{"formula": "Y2CBr2", "sg": "No. 166", "xc": "r2SCAN+rVV10", "size of the Br NMR quadrupolar coupling CQ [MHz]": 32.9, "highest-frequency Br NQR line [MHz]": 16.5}
{"formula": "β-magnesium dichloride", "sg": "No. 164", "case": "at 300 K", "xc": "r2SCAN+rVV10", "median mean free path of heat carriers [nm]": 16, "median heat-carrier speed [km s⁻¹]": 3.1, "thermal-conductivity-weighted median phonon lifetime [ps]": 4.4}
{"formula": "aluminate sodalite Ca4Al6WO16", "sg": "No. 217", "xc": "RPBE", "volume [A^3/atom]": 16.1, "experiment": "volume = 14.85 Å³/atom (diffraction)"}
{"formula": "KNa2VO4 (potassium sodium vanadium oxide)", "sg": "No. 121", "case": "at 2.5 GPa", "xc": "PET-MAD-S 1.6 (machine-learned potential)", "volume [A^3/atom]": 14.1}